At the PET-MAD-S 1.6 (machine-learned potential) level, GaAl3As3Bi (Pmm2) shows a bulk modulus of 61 GPa.
According to HSE, AgInTeSe (I212121) has a calculated band gap of 0.95 eV.
According to GGA-PBEsol, Rb2LiIrO6 (Fm-3m) has a calculated smallest direct gap of 0.228 eV.
At the GGA-PBEsol level, δ′-niobium nitride (P63/mmc) shows a bulk modulus of 343 GPa. In the lab, NbN (hexagonal epsilon-NbN, P63/mmc) shows a bulk modulus of 373.3 GPa (ceramic, 300 K, ultrasonic interferometry).
At the GGA-PBEsol level, TiMoNbIr (F-43m) shows a bulk modulus of 242 GPa.
At the r²SCAN level, Ba2PbCeO6 (P21/c) shows an electrons per atom (filled shells, Ba 5p) of 5.9, a band centre from the valence band top (filled shells, Ba 5p) of -10.70 eV, an electrons per atom (filled shells, Pb 6s) of 1.0, a band centre from the valence band top (filled shells, Pb 6s) of -6.41 eV, an electrons per atom (filled shells, Pb 6p) of 0.9 and a band centre from the valence band top (filled shells, Pb 6p) of -2.96 eV.
At the PET-OMat-S (machine-learned potential) level, Ga2Al4N5P (P3m1) shows an elastic constant C44 of 82.36 GPa, a Poisson's ratio (Hill average) of 0.257, a Vickers hardness (empirical estimate) of 13.20 GPa, a longitudinal speed of sound in a polycrystal of 8.254 km/s, a transverse speed of sound in a polycrystal of 4.718 km/s and an elastic Debye temperature of 676.5 K.
At the r²SCAN level, TlScCr2O8 (P-3m1) shows a r2SCAN gap without the coupling of 2.67 eV.
According to r²SCAN+rVV10, a-Ta23.5La7O69.4 (remark: a learned potential made the glass) has a density of 7.405 g/cm³, a Young's modulus of 85.123 GPa, a mean coordination of the cations of 6.156, a mean bond length of 2.125 Å and a formation energy of -3.214 eV/atom.
According to r²SCAN+rVV10 with HSE06 band edges, ZrSe2 on PtSe2 (remark: this method failed a lab check: barrier for holes) has a hole barrier from the lower sheet into the upper of 0.089 eV.
At the r²SCAN+rVV10 level, Cd5GeCl12 (C2/m) shows an electron effective mass of 0.56 m_e.
According to GGA-PBEsol, thorium nitride fluoride (R-3m) (biaxially strained by +1.5% in the (0001) plane) has a calculated band gap of 2.22 eV. In experiments on unstrained ThNF (R-3m), the band gap is 3.0 eV (approximate experimental value).